First-principles data

lithium metatantalate [Pm-3m, cubic]
functional: PBEsol
remark: doubtful
electron effective mass m*: 0.40 m_0

U2PN2 [I4/mmm, tetragonal]
functional: LDA
DOS near E_F (about ±0.2 eV): 1.417 states/eV per atom
near-E_F spin polarization: -4.29 %

MoSn2 [I4/mcm, tetragonal]
functional: r2SCAN
unit-cell parameter a: 6.787 angstrom
c-axis length: 5.412 angstrom

Li2Pt [P6/mmm, hexagonal]
functional: r2SCAN
formation energy per atom: -0.6 eV atom⁻¹

Cs2Sr2PBi [P4mm]
functional: mBEEF
remark: doubtful
m_h* (harmonic average over directions): 1.019 m_0

CaTaP2 [R-3m]
functional: PBEsol
calculated band-gap energy: 0.0 eV

PbO [P212121], (010) surface, 8.2 Å film
functional: r2SCAN
VBM depth below vacuum: 4.6 eV

NiSi2 [Fm-3m]
functional: r2SCAN
vib. free energy (50 K): 53 meV atom⁻¹
vib. free energy (100 K): 51 meV atom⁻¹
vib. free energy (200 K): 43 meV atom⁻¹
vib. free energy (298 K): 25 meV atom⁻¹
vib. free energy (600 K): -68 meV atom⁻¹
vib. free energy (1000 K): -248 meV atom⁻¹

CsRbAu2O4 [Amm2, orthorhombic]
functional: HSE06
calculated minimum direct energy gap: 3.788 eV

Ba2AlTe4 [P2_1/m, monoclinic]
functional: r2SCAN+rVV10
modulus of elasticity in shear: 16 GPa
Young's modulus: 40 GPa

CuSbTe [Pnma, orthorhombic]
functional: PBEsol
B_0: 53 GPa

MgCoCrS4 [Imma, orthorhombic]
functional: r2SCAN
mean net atomic charge of Mg from Bader analysis: 1.67 e
mean net atomic charge of Co from Bader analysis: 0.88 e
mean net atomic charge of Cr from Bader analysis: 1.42 e
mean net atomic charge of S from Bader analysis: -0.99 e

X2-yttrium monosilicate
functional: GW (G0W0 from r2SCAN)
calculated band-gap energy: 7.3 eV
expt.: optical gap 6.69 eV (8 K)

Cu2HgSiSe2S2 [Fmm2, orthorhombic]
functional: PBEsol
calculated band-gap energy: 0.3 eV

A15 V3Ir [Pm-3n], +2.25% shear strain between [001] and [110]
functional: PBEsol
frequency of the lowest Γ-point optical mode (negative values denote imaginary frequencies): 134.2 cm-1

YNb3S6 [P6_3/mcm, hexagonal], p-type carriers
functional: HSE06 with spin–orbit coupling
largest ratio of power factor to scattering time at 300 K: 5.2 ×10¹⁰ W/(m K² s)
largest ratio of power factor to scattering time at 600 K: 17 ×10¹⁰ W/(m K² s)
largest ratio of power factor to scattering time at 900 K: 33 ×10¹⁰ W/(m K² s)